Q: What does DFT-r2SCAN give for HoY<sub>4</sub>N<sub>5</sub> (space group I4/mmm, tetragonal)?
A: The energy offset between the first and second valence bands is 0.00 eV.

Q: What does DFT-HSE06 give for NaCeSnCl<sub>6</sub> (space group P-31c, trigonal)?
A: The calculated smallest valence-to-conduction band separation at the same k-point is 4.40 eV.

Q: What does DFT-r2SCAN give for AcB<sub>2</sub>O<sub>4</sub>Br (space group P-1, triclinic)?
A: The average Ac Bader charge is 2.36 e, the average B Bader charge is 2.43 e, the average O Bader charge is -1.62 e and the average Br Bader charge is -0.74 e.

Q: What does DFT-r2SCAN give for GdCo5 (space group P6/mmm)?
A: The Bader volume averaged over Gd sites is 16.2 Å^3 and the Bader volume averaged over Co sites is 13.4 Å^3.

Task: estimate the DFT-PBEsol result for the neutral Ba vacancy in Ba<sub>4</sub>ScNb<sub>3</sub>O<sub>12</sub> (space group Im-3m, cubic) (40-atom cell).
Answer: D(E) averaged from about 0.4 eV below to about 0.4 eV above E<sub>F</sub> 0.200 states/eV per atom

Task: estimate the r2SCAN+DMFT at 600 K, paramagnetic result for LaNiO2 (space group C2/m) (double counting: following, bands: r2scan, kelvin: 600).
Answer: E<sub>g</sub> (DMFT, paramagnetic) 2.1 eV, maximum persistent local magnetic moment along one axis in the paramagnetic state (DMFT) 1.03 Bohr magnetons and largest single-axis instantaneous local moment from dynamical mean-field theory 1.17 Bohr magnetons

Q: What does r2SCAN+rVV10 shifted to the HSE06 gap give for PmBr<sub>2</sub>F (space group R3m, rhombohedral) (remark: 4f levels left out)?
A: The E<sub>onset</sub> (direct absorption, α = 1/μm) is 5.12 eV, the calculated absorption edge offset above E<sub>g</sub> is 0.33 eV, the E<sub>onset</sub> (direct absorption, α = 10/μm) is 6.14 eV, the direct absorption coefficient at 589 nm is 0.00 per μm and the ideal solar cell efficiency for a 0.5 μm thick absorber with direct absorption only is 0.0 %.

Q: What does DFT-r2SCAN give for Mg<sub>3</sub>S<sub>2</sub>Se (space group R3m, rhombohedral)?
A: The wavenumber of the lowest-lying optical phonon at the Brillouin zone centre (negative if imaginary) is 62.14 cm-1.

Q: What does r2SCAN+SOC give for Hf3Ti2N5 (space group I4/mmm)?
A: The volume per atom is 11 Å3/atom.

Task: estimate the r2SCAN+rVV10 result for amorphous Ge<sub>0.37</sub>As<sub>0.23</sub>Se<sub>0.4</sub> (remark: a learned potential made the glass).
Answer: specific mass 4.71 g/cm^3

Q: What does r2SCAN+U give for Ca3Fe2TiO8 (space group P21)?
A: The E<sub>hull</sub> is 9 meV/atom and the volumetric mass density is 4.02 g/cm^3.

Q: What does DFT-r2SCAN give for MnFeCo2 (space group P4/nmm)?
A: The maximum on-site magnetic moment is 3.38 Bohr magnetons, the μ_0M_s is 0.00 T, the magnitude of the spin polarisation of the Fermi-level density of states is 0.00 % and the energy advantage of parallel spin alignment over the best alternative arrangement is -55 meV per magnetic atom.

Q: What does r2SCAN+U give for YCoTeO<sub>6</sub> (space group P-31c, trigonal)?
A: The 1D u<sub>rms</sub>(Y) at 298 K is 0.067 Å, the 1D u<sub>rms</sub>(Co) at 298 K is 0.055 Å, the 1D u<sub>rms</sub>(Te) at 298 K is 0.053 Å and the 1D u<sub>rms</sub>(O) at 298 K is 0.074 Å.

Task: estimate the HSE06+SOC result for conduction-band electrons in Cu<sub>2</sub>ZnGeSe<sub>2</sub>S<sub>2</sub> (space group Fmm2, orthorhombic).
Answer: absolute Seebeck coefficient S(T = 600 K) at doping level N = 1e+18 cm⁻³ -394 μV K⁻¹, absolute Seebeck coefficient S(T = 600 K) at doping level N = 1e+19 cm⁻³ -220 μV K⁻¹ and absolute Seebeck coefficient S(T = 600 K) at doping level N = 1e+20 cm⁻³ -117 μV K⁻¹

Q: What does HSE06+SOC give for mobile holes (h⁺) in CdSiAsP (space group I2<sub>1</sub>2<sub>1</sub>2<sub>1</sub>, orthorhombic)?
A: The absolute Seebeck coefficient S(T = 900 K) at doping level N = 1e+18 cm⁻³ is 695 μV K⁻¹, the absolute Seebeck coefficient S(T = 900 K) at doping level N = 1e+19 cm⁻³ is 498 μV K⁻¹, the absolute Seebeck coefficient S(T = 900 K) at doping level N = 1e+20 cm⁻³ is 310 μV K⁻¹ and the absolute Seebeck coefficient S(T = 900 K) at doping level N = 1e+21 cm⁻³ is 150 μV K⁻¹.

Task: estimate the DFT-r2SCAN result for Cs<sub>2</sub>In<sub>2</sub>(Te<sub>4</sub>O<sub>10</sub>)(TeO<sub>3</sub>)<sub>2</sub> (space group P-1, triclinic).
Answer: C<sub>45</sub> 5.3 GPa, C<sub>46</sub> -0.4 GPa and C<sub>56</sub> 0.3 GPa

Q: What does DFT-r2SCAN give for ScMnCoC<sub>2</sub> (space group I-4m2, tetragonal)?
A: The average Sc Bader charge is 1.64 e, the average Mn Bader charge is 0.66 e, the average Co Bader charge is 0.24 e and the average C Bader charge is -1.26 e.

Q: What does r2SCAN+rVV10 with dielectric-dependent hybrid r2SCAN band edges give for tetragonal silver indium sulfide (101) on top of tetragonal copper gallium diselenide (101), fit 2 (remark: not checked against measurements)?
A: The VBO (AgInS<sub>2</sub> − CuGaSe<sub>2</sub>) is -0.86 eV and the CBO (AgInS<sub>2</sub> − CuGaSe<sub>2</sub>) is -0.42 eV.

Task: estimate the DFT-r2SCAN result for BaSiO<sub>3</sub> (barium metasilicate) (space group P2<sub>1</sub>/c, monoclinic).
Answer: m<sub>e</sub>* at 20° from the (100) plane normal 0.42 m₀, m<sub>e</sub>* along b 0.44 m₀ and conduction-band effective mass at 20° from the c axis 0.48 m₀

Task: estimate the DFT-r2SCAN result for Y<sub>2</sub>Ni<sub>2</sub>Cu<sub>3</sub> (space group C2/m, monoclinic).
Answer: shortest interatomic contact 2.464 Å

Q: What does DFT-r2SCAN give for the (102) surface of Sr2CuInO3S (space group P4/nmm) (ending in O over In, SrO and Cu)?
A: The outward displacement of the outermost O atoms relative to the slab centre is 0.05 Å.

Task: estimate the PBE0 result for Al4SiC4 (space group P63mc).
Answer: calculated band gap E<sub>g</sub> 2.7 eV
As measured, it has a band gap of 2.5 eV (hexagonal wurtzite-type Al4SiC4, phase modulated spectroscopic ellipsometry).

Task: estimate the r2SCAN+rVV10 result for the Y<sub>5</sub>Ru<sub>4</sub>Ni(101) surface (space group P4/mmm, tetragonal) (6.6 Å film).
Answer: surface formation energy 2.1 J/m^2

Q: What does vdW-DF3-opt2 give for the Ta<sub>2</sub>Te(001) surface (space group P4/nmm, tetragonal)?
A: The electron work function is 4.0 eV.